[r²SCAN] Zn4HfMg3 (space group I4/mmm): quadrupole coupling size (Zn) = 8.19 MHz, highest NQR line (Zn) = 2.25 MHz
[r2SCAN with HSE06 band edges] ZrZn2 on ZnO(10-10) (remark: this method failed its lab check): electron barrier = -0.41 eV, hole barrier = 2.91 eV
[HSE] SnZnCaF6 (space group P312): electronic permittivity = 2.54, refractive index = 1.59, birefringence = 0.004, reflectance below the gap = 0.052, electronic polarisability = 11.1 Å³ per formula unit
[r²SCAN] cuprous oxide (space group I41/amd): electronic permittivity = 14.1, ionic permittivity = 5.83, refractive index = 3.75, birefringence = 0.514, reflectance below the gap = 0.335, electronic polarisability = 6.75 Å³ per formula unit; vs measured: Cu2O (Pn-3m): electronic permittivity = 6.46; Cu2O (cuprite, Pn-3m): refractive index = 2.849 (red light)
[r2SCAN+U] CrTlP2O7 (space group P21/c): isochoric specific heat at 298 K = 0.420 J/(g K)
[B3LYP] Sn2Co3S2 (space group R-3m): spin moment of Co = 1.27 μB; vs measured: ordered moment = 0.33 μB (rhombohedral shandite, single crystal, for Co, 10 K, SQUID hysteresis loop)
[r²SCAN] Ca5Si3F (space group I4/mcm): field gradient Vzz (F) = 0.87 ×10²¹ V/m², field gradient's asymmetry (F) = 0.00
[HSE] potassium pentazolate (space group Cmcm): calculated least direct gap = 7.01 eV